Within r²SCAN, Li2MgSnTe4 [I-42m] is found to have a magnetic moment of 0.00 μ_B/atom.

Cr2O3F3 [R3] was studied in r²SCAN+U, where its volume per atom equals 11.1 Å3/atom.

Within isotropic Eliashberg theory in r²SCAN, Pb4AsSe3 [R-3m] is found to have a superconducting critical temperature Tc from the isotropic Eliashberg equations of 4.9 K.

Within r²SCAN, chalcopyrite-type LiPN2 (10 GPa) is found to have a volume per atom of 8.7 Å3/atom. In the lab, LiPN2 (I-42d) at ambient pressure shows a volume of 9.31 Å³/atom (diffraction).

CaNb4 [P4/nmm] (no spin) was studied in GGA-PBE, where its calculated density equals 6.32 g cm⁻³, its cohesive energy of the solid equals 5.81 eV per atom and its D(EF) equals 1.33 per eV per atom.

Within PBE+SOC, β-Sn (3 GPa) is found to have a calculated electronic band gap of 0.00 eV. In experiments on Sn (I41/amd) at ambient pressure, the band gap is 0 eV (a metal, no gap).

NaLaO2 [I41/amd] was studied in r²SCAN+rVV10, where its magnetic moment equals 0.00 μ_B/atom.

Within HSE06@PBE, Al2BAs3 [I-4m2] is found to have a calculated direct gap Eg,dir of 1.572 eV.

HfTaCo4 [P4/mmm] was studied in r²SCAN, where its calculated density equals 11.90 g cm⁻³, its cohesive energy of the solid equals 5.68 eV per atom and its D(EF) equals 0.52 per eV per atom.

In4NAs3 [R3m] (+2.4% biaxial strain in the (10-10) plane, other dimensions held) was studied in GGA-PBE, where its average DOS within approximately ±0.2 eV of the Fermi level equals 0.110 states/eV per atom.

ZrSb [P63/mmc] (nonmagnetic calculation) was studied in r²SCAN, where its volume per atom equals 25.6 Å3/atom.

Within GGA-PBEsol, HfO2 [Pca21] (+1.5% [100]/[010] shear strain) is found to have a reciprocal of the direction-averaged inverse hole effective mass of 1.942 m₀, an energy difference ΔE with respect to the unstrained lattice of 1.049 meV per atom and a shearing stress of 2.050 GPa.

Within GGA-PBEsol, BiPO4 [Cmcm] (+1.5% biaxial strain in the (010) plane) is found to have an energy difference ΔE with respect to the unstrained lattice of 3.433 meV per atom and a mean biaxial stress (tension positive) of 2.839 GPa.

A free-standing 2D crystal of Ga2TeSe [R3m] (1L nanosheet) was studied in MACE-MPA-0+D3(BJ) (machine-learned potential), where its cleavage energy equals 0.36 J/m².

Within r²SCAN+U, K2FeO3 [Cmcm] is found to have a calculated minimum direct energy gap of 0.57 eV.

Ba3Pb5S8 [Pmm2] was studied in DD-r²SCANH with spin-orbit coupling, where its difference between the lowest direct and fundamental band gaps (E_dir − Eg) in DD-r2SCANH equals 0.04 eV.

A free-standing 2D crystal of Bi3SbSeTe5 [Cm] (2 monolayers) was studied in rVV10, where its cleavage energy equals 0.43 J/m².

Ta2AgAl5 [P4/mmm] (using the Ta2CuAl5 cell parameters) was studied in GGA-PBEsol, where its average DOS within approximately ±0.2 eV of the Fermi level equals 0.528 states/eV per atom.

Pd5InGe [P4/nmm] was studied in r²SCAN, where its volume per atom equals 16.1 Å3/atom.

A15 Cr3Si was studied in r²SCAN, where its maximum on-site magnetic moment equals 1.01 Bohr magnetons, its magnetisation μ0M equals 0.00 T, its magnitude of the spin polarization at the Fermi level equals 0.0 % and its FM stabilisation energy against the most favourable competing order equals -8 meV per magnetic atom.

Co4InAs3 [Imm2] was studied in r²SCAN, where its formation energy from the elements equals -0.13 eV per atom.

Ca2CdSnS4 [Pmm2] was studied in r²SCAN, where its volume per atom equals 22.9 Å3/atom.

Cd2SnSSe2 [I4mm] was studied in r²SCAN, where its volume per atom equals 23.6 Å3/atom.

TiSi2C3 [I-4m2] (-0.5% isotropic strain within the (001) plane) was studied in GGA-PBEsol, where its (001) out-of-plane strain equals 0.423 %.

Within r²SCAN, CsLiSO4 [P4/nbm] is found to have a magnetic moment of 0.00 μ_B/atom.

Within r²SCAN, KTl3 [P63/mmc] is found to have a hyperbolic window width ΔE of 0.00 eV, a CIE 1976 a,b chroma of 4, a L* of 83, an a* (+ red, − green) of 0.00, a CIELAB b* of -4 and a smallest eigenvalue of the plasma frequency tensor of 2.74 eV.

Within r²SCAN+U+rVV10, CoO(OH)2 [P212121] is found to have a calculated density of 4.28 g cm⁻³ and a decomposition energy (negative if stable) of 149 meV per atom.

beta-KBiS2 was studied in r²SCAN+rVV10, where its lowest zone-centre optical mode frequency equals 66 cm^-1, its highest zone-centre vibrational frequency including the LO shift equals 277 cm^-1 and its mean polar phonon frequency equals 76 cm^-1.

BaIn2Al2 [P4/nmm] (nonmagnetic calculation) was studied in r²SCAN, where its formation energy from the elements equals -0.38 eV per atom.

Within r²SCAN+rVV10, SnReCl8 [Immm] (remark: the magnetic order is undecided) is found to have a magnetic moment of 0.10 μ_B/atom.

zinc-blende ZnTe (4.5 GPa) was studied in PET-OMAD-S (machine-learned potential), where its volume per atom equals 25.9 Å3/atom. In experiments on ZnTe (F-43m) at ambient pressure, the volume is 28.08 Å³/atom (diffraction).

Within GGA-PBEsol, Sc4Ni3PdSb4 [P-43m] is found to have a B0 of 114 GPa.